{"compound": "IrAgCu2Al4", "space_group": "P3m1", "method": "HISS+SOC", "density of states within about 0.2 eV of the Fermi level [states/eV per atom]": 0.180}
{"compound": "LaCaSi2", "space_group": "Pmc21", "method": "WC", "density of states within about 0.2 eV of the Fermi level [states/eV per atom]": 0.712}
{"compound": "(010)-oriented Al2AgMgSr surface", "space_group": "Imm2", "system": "film 6.8 angstroms in thickness", "method": "HSE06", "density of states within about 0.2 eV of the Fermi level [states/eV per atom]": 0.573}
{"compound": "GaZn2Rh", "space_group": "P21/m", "system": "+0.5% (001) biaxial strain", "method": "r2SCAN", "density of states within about 0.2 eV of the Fermi level [states/eV per atom]": 0.360, "energy relative to the unstrained cell [meV/atom]": 0.465, "mean in-plane stress, positive in tension [GPa]": 1.211}
{"compound": "L21 InNi2Ti", "method": "HSE03", "density of states within about 0.2 eV of the Fermi level [states/eV per atom]": 0.656, "mean Fermi velocity [10⁵ m/s]": 3.804}
{"compound": "YMnNiP2", "space_group": "I-4m2", "method": "HSE06", "density of states within about 0.2 eV of the Fermi level [states/eV per atom]": 0.239}
{"compound": "Ba2NiLi", "space_group": "R3m", "method": "r2SCAN+rVV10", "density of states within about 0.2 eV of the Fermi level [states/eV per atom]": 1.005, "mean Fermi velocity [10⁵ m/s]": 2.598}
{"compound": "LaPtGaN", "space_group": "P4/nmm", "system": "-1.2% uniaxial strain along [100]", "method": "optB88-vdW", "density of states within about 0.2 eV of the Fermi level [states/eV per atom]": 0.323}
{"compound": "Ru2Si", "space_group": "Fm-3m", "method": "HSEsol", "density of states within about 0.2 eV of the Fermi level [states/eV per atom]": 0.808, "mean Fermi velocity [10⁵ m/s]": 6.589}
{"compound": "RaCrS2", "system": "(001) film, about 9 Å thick (on the ordered crystal's own axes), with Te for the outermost S", "method": "LDA", "density of states within about 0.2 eV of the Fermi level [states/eV per atom]": 0.202, "spin polarisation near the Fermi level [%]": 70.24, "largest spin moment on one atom [μB]": 3.358}
{"compound": "HfAg2", "space_group": "P6/mmm", "method": "HSE06", "density of states within about 0.2 eV of the Fermi level [states/eV per atom]": 0.527, "mean Fermi velocity [10⁵ m/s]": 5.834, "shear modulus (Hill average) [GPa]": 43.21, "Young's modulus (Hill average) [GPa]": 114.8, "elastic constant C11 [GPa]": 196.2, "elastic constant C12 [GPa]": 93.11}
{"compound": "(110)-oriented AgCo5Ti4 surface", "space_group": "P4/mmm", "system": "film 8.4 angstroms in thickness", "method": "BEEF-vdW", "density of states within about 0.2 eV of the Fermi level [states/eV per atom]": 0.741}
{"compound": "HgIrBa2N", "space_group": "P4/mmm", "method": "r2SCAN+SOC", "density of states within about 0.2 eV of the Fermi level [states/eV per atom]": 0.475}
{"compound": "CoGe2", "space_group": "Pnnm", "system": "cell parameters taken from IrGe2", "method": "LDA", "density of states within about 0.2 eV of the Fermi level [states/eV per atom]": 0.797, "largest spin moment on one atom [μB]": 0.000}
{"compound": "RhAgSe2", "space_group": "R-3m", "method": "SCAN", "density of states within about 0.2 eV of the Fermi level [states/eV per atom]": 0.142}
{"compound": "(11-20)-oriented NiBa2P surface", "space_group": "R3m", "system": "film 8.2 angstroms in thickness", "method": "PBEsol", "density of states within about 0.2 eV of the Fermi level [states/eV per atom]": 0.581}
{"compound": "WRu2Ni", "space_group": "P4/mmm", "system": "-2% uniaxial strain along [001]", "method": "r2SCAN", "density of states within about 0.2 eV of the Fermi level [states/eV per atom]": 0.513, "mean Fermi velocity [10⁵ m/s]": 5.071, "energy relative to the unstrained cell [meV/atom]": 3.803, "uniaxial stress, positive in tension [GPa]": -4.672}
{"compound": "ordered In0.5Ga0.5As0.5Sb0.5", "space_group": "Pmmm", "method": "PBEsol", "density of states within about 0.2 eV of the Fermi level [states/eV per atom]": 0.494, "mean Fermi velocity [10⁵ m/s]": 7.412}
{"compound": "(110)-oriented ZnAuGe surface", "space_group": "F-43m", "system": "film 4.3 angstroms in thickness", "method": "r2SCAN", "remark": "doubtful", "density of states within about 0.2 eV of the Fermi level [states/eV per atom]": 0.391}
{"compound": "(010)-oriented Sc4NS surface", "space_group": "C2/m", "system": "film 8.4 angstroms in thickness", "method": "HSE06", "density of states within about 0.2 eV of the Fermi level [states/eV per atom]": 0.631}
{"compound": "CuSr2O3", "space_group": "Immm", "system": "+2% biaxial (010) strain at constant perpendicular cell length", "method": "LDA", "density of states within about 0.2 eV of the Fermi level [states/eV per atom]": 0.120, "energy relative to the unstrained cell [meV/atom]": 9.159, "mean in-plane stress, positive in tension [GPa]": 4.972}
{"compound": "NbV2Ge2", "space_group": "P4/mbm", "method": "PBEsol", "density of states within about 0.2 eV of the Fermi level [states/eV per atom]": 0.900}
{"compound": "B2 AuTi", "space_group": "Pm-3m", "system": "at 2.5 GPa", "method": "LDA (VWN)", "density of states within about 0.2 eV of the Fermi level [states/eV per atom]": 1.798, "mean Fermi velocity [10⁵ m/s]": 2.562, "largest spin moment on one atom [μB]": 0.050, "experimental value": "AuTi (orthorhombic Pmma) at ambient pressure: ordered moment = 0.15 μB (for Ti, neutron diffraction)"}
{"compound": "MoCrV2", "space_group": "P4/mmm", "method": "PBEsol", "density of states within about 0.2 eV of the Fermi level [states/eV per atom]": 0.820, "mean Fermi velocity [10⁵ m/s]": 5.233}